Computed values

At the DFT-r2SCAN level, ZrAgZn11 [C2/m] shows a mean interband ε″ (800–2500 nm) of 43.
According to r2SCAN+rVV10, monoclinic K2Li2PaTe4 [C2/m] has a convex hull distance ΔE_hull of 0.0 meV atom⁻¹, a crystal binding energy relative to isolated atoms of 3.69 eV atom⁻¹, a ρ of 4.79 g/cc and a DFT+SOC formation energy of -1.240 eV atom⁻¹.
At the DFT-r2SCAN level, MgIn4Sn3 [Immm] shows a density of states at the Fermi energy of 0.41 per eV per atom.
According to DFT-r2SCAN, the (105) surface of CsPd2As2 [I4/mmm] (remark: perhaps lowered by a distortion) has a surface energy per unit area of 0.36 J m-2.
According to DFT-r2SCAN, a sheet of MoS3SeW (-2% uniaxial strain in its plane, at right angles to a shortest lattice vector) has a theoretical energy band gap of 1.78 eV.
According to DFT-HSE06, a (001)-oriented monoclinic FNaO4PY surface [C2/m] (a half-occupied layer of Na2O2 termination above PO, from the bulk band edges) has a surface ionisation energy of 7.79 eV.
According to PET-OMAD-S (machine-learned potential), tetragonal Ag2SrTe2 [I4/mmm] has a lowest q = 0 optical phonon frequency ν_opt (minus sign if imaginary) of 67.28 cm⁻¹.
At the DFT-HSE06 level, orthorhombic Al4C4Si [Pnma] shows a theoretical energy band gap of 2.04 eV. In experiments on Al4C4Si (hexagonal wurtzite-type Al4C4Si, P63mc), the band gap is 2.5 eV (phase modulated spectroscopic ellipsometry).
At the r2SCAN+rVV10 level, monoclinic As4PaSr2Y [P2/m] shows a first-neighbor distance r(Pa–As) of 2.83 angstrom, a first-neighbor distance r(Y–As) of 2.92 angstrom and a first-neighbor distance r(Sr–As) of 3.11 angstrom.
According to r2SCAN+rVV10, C9H10ClN3O5Ru [P-1] has a conduction-band effective mass at 14° to the b direction of 7.2 mₑ and an electron effective mass along a direction 10° from [100] of 24 mₑ.
At the r2SCAN+rVV10 level, YReB4 [Pbam] shows a formation enthalpy of -0.65 eV atom⁻¹.
At the r2SCAN+rVV10 level, orthorhombic As2InK2Sr [Pmc21] shows an absorption cross section per particle volume (C_abs/V) for a small sphere immersed in water, 400 to 700 nm of 9.5 μm²/μm³ and an absorption cross section per particle volume (C_abs/V) for a small sphere immersed in water, 700 to 1350 nm of 4.2 μm²/μm³.
At the DFT-r2SCAN level, triclinic Al4Ga7Zn [P-1] shows a Zn 3d PDOS at EF (states/eV/Zn atom) of 0.013, a Ga 4s PDOS at EF (states/eV/Ga atom) of 0.12, a Ga 4p PDOS at EF (states/eV/Ga atom) of 0.25 and an Al 3p PDOS at EF (states/eV/Al atom) of 0.23.
At the r2SCAN+rVV10 level, amorphous As24Sb21Ge9Se46 (remark: a learned potential made the glass) shows a harmonic phonon specific heat at 500 K of 0.284 kJ/(kg K) and a harmonic phonon specific heat at 600 K of 0.285 kJ/(kg K).
According to DFT-r2SCAN, Zn2OSe [I-42d] has a bulk modulus B0 of 98 GPa.
According to PBE0, K2ReH9 [P-62m] has a volume of 12.2 Å^3/atom. Experimentally, it has a volume of 12.30 Å³/atom (diffraction).
At the r2SCAN with HSE06 band edges level, nitrogen substituting for selenium in orthorhombic AgSe2Y [P212121] (site 4a at 0.23 0.99 0.53, in the growth that favours it most) shows a ΔHf (EF = E_VBM + Eg/2) of 2.04 eV.
At the DFT-r2SCAN level, MgTaRu2 [P4/mmm] shows a first-neighbor distance r(Ta–Ru) of 2.67 angstrom and a first-neighbor distance r(Mg–Ru) of 2.75 angstrom.
At the DFT-r2SCAN level, tetragonal GaRhSr [P4/nmm] shows a lightness (L*) of 75, an a* value of 8, a color parameter b* of 4 and a colour coordinate C* (CIELAB) of 8.
At the r2SCAN+rVV10 level, tetragonal CsRb3Te2 [P-4m2] shows an electron band mass of 0.32 mₑ.
According to r2SCAN+U, rhombohedral FeIrO6Tl2 [R-3] has a total DOS at the Fermi energy calculated with SOC of 0.22 per eV per atom.
According to DFT-r2SCAN, monoclinic Rb2(NH3)2C2 [C2/m] has a hole effective mass along b of 5.2 mₑ.
According to r2SCAN+rVV10, tetragonal AgTe2Zn [I-42d] has a shear modulus G of 4.8 GPa, a modulus of elasticity in tension of 14.0 GPa, a Poisson's ratio (μ) of 0.45, a ρ of 6.09 g/cc, an incompressibility K of 50.1 GPa and an A^U of 7.3.
At the DFT-r2SCAN level, Ti2FeCo [P4/mmm] shows an ε2^inter(3 eV) of 24 and an ε2^inter(5 eV) of 10.
According to r2SCAN+rVV10, monoclinic CrSnTe4Tl [Pm] has a magnetic moment of 0.00 Bohr magnetons per atom.
According to BEEF-vdW, trigonal CaCu2Te2 [P-3m1] has a lowest q = 0 optical phonon frequency ν_opt (minus sign if imaginary) of 28.41 cm⁻¹.
At the DD-r2SCANH with spin-orbit coupling level, CdBeO2 [I-42d] shows an excess of the smallest direct bandgap over the fundamental bandgap at the DD-r2SCANH level of 0.09 eV.
According to DFT-HSE06, tetragonal CuMg4Rh [I422] has a volume of 18.2 Å^3/atom.
At the DFT-r2SCAN level, tetragonal CaGeIr2Si [I4mm] (-1% biaxial strain in the (100) plane) shows a lowest q = 0 optical phonon frequency ν_opt (minus sign if imaginary) of 127.6 cm⁻¹.
At the DFT-r2SCAN level, UMn2Al10 [Cmcm] shows a Bader partial charge averaged over U sites of 1.14 e, a Bader partial charge averaged over Mn sites of -1.97 e and a Bader partial charge averaged over Al sites of 0.28 e.
At the DFT-PBEsol level, a neutral magnesium vacancy defect (site 3 of 3) in tetragonal Mg6O8VZn [P4/mmm] (32-atom cell) shows a DOS within ~0.4 eV of EF of 0.184 states/eV per atom, a spin polarization near the Fermi level of 99.99 %, a total magnetization of the cell of 4 Bohr magnetons and a maximum spin magnetic moment on a single atom of 1.563 Bohr magnetons.
At the DFT-r2SCAN level, orthorhombic LaMg2Pd [Cmcm] shows a mean linear thermal expansivity at 100 K of 10.6 ×10⁻⁶ K⁻¹, a mean linear thermal expansivity at 200 K of 13.8 ×10⁻⁶ K⁻¹, a mean linear thermal expansivity at 300 K of 14.6 ×10⁻⁶ K⁻¹, a mean linear thermal expansivity at 400 K of 15.0 ×10⁻⁶ K⁻¹, a mean linear thermal expansivity at 500 K of 15.2 ×10⁻⁶ K⁻¹ and a mean linear thermal expansivity at 700 K of 15.4 ×10⁻⁶ K⁻¹.